Simulation summary

Compound, Symmetry, Case, lab value, Method, Remark, Result
Sr3Zr2O7, Cmc21, -, -, r²SCAN, -, formation energy -3.48 eV atom⁻¹
BaO₂Sr, P4/mmm, -, -, GW (G0W0@r2SCAN), -, theoretical bandgap 4.21 eV
La₃In on top of diamond (111), -, -, -, r²SCAN, -, interface energy E_int 2.41 J/m²
W (110) (Im-3m) on rhombohedral InGaZnO₄ (11-20), -, -, -, r2SCAN+rVV10, this method failed a lab check: work of separation, ideal work of separation (W_sep) 2.45 J/m²
Cr₄CuInSe₈, F-43m, 300 K, -, r²SCAN, -, frequency ω at which the normalized cumulative κL reaches 50% 44 1/cm; frequency ω at which the normalized cumulative κL reaches 90% 102 1/cm
Mn3Pt, P63/mmc, "u: 4.2, j: 0.55, double counting: fixed, bands: r2scan, kelvin: 600", "Mn3Pt (cubic L1_2, Pm-3m): band gap = 0 eV (metallic, no gap)", "r2SCAN+DMFT at 600 K with U = 4.2 eV, J = 0.55 eV and a fixed double counting, paramagnetic", -, "Eg (DMFT, paramagnetic) 0.0 eV; largest long-lived local moment of the paramagnet along a single axis from dynamical mean-field theory 0.59 μB; largest DMFT instantaneous local moment m_inst along the spin quantisation axis 2.13 μB"
AmCuSe₂, P3m1, -, -, r²SCAN, -, N(EF) 0.72 per eV per atom
Au₂GePd₈, C2/m, -, -, r²SCAN, -, absorptive part of the interband relative permittivity at 3 eV 11; absorptive part of the interband relative permittivity at 5 eV 5.4